Formula  Symmetry  System  Method  Remark  Result  lab value
BaRh2B2  I4/mmm  -  r²SCAN  -  density of states within about 0.2 eV of the Fermi level 0.235 states/eV per atom; Drude plasma energy (mean over directions) 3.083 eV; Drude plasma energy (in the basal plane) 3.390 eV; Drude plasma energy (along c) 2.353 eV; resistivity times mean free path, ρλ (mean over directions) 29.27 10⁻¹⁶ Ω m²; resistivity times mean free path, ρλ (in the basal plane) 24.77 10⁻¹⁶ Ω m²  -
4H-SiC  -  complex of B substituting for Si and P substituting for C  HSE  B_Si–P_C(+1) can rearrange into a lower defect; B_Si–P_C(0) can rearrange into a lower defect; at or just beyond a band edge in HSE06  transition level above valence band (+1/0) -0.04 eV; transition level below conduction band (+1/0) 3.18 eV  -
O7 Rb6 Si2  No. 14  -  r²SCAN  -  volume 19.1 Å³/atom  volume = 18.53 Å³/atom (diffraction)
Ce1 Sb1 Te1  No. 62  -  r²SCAN+rVV10  -  net magnetic moment 0.00 μB/atom  -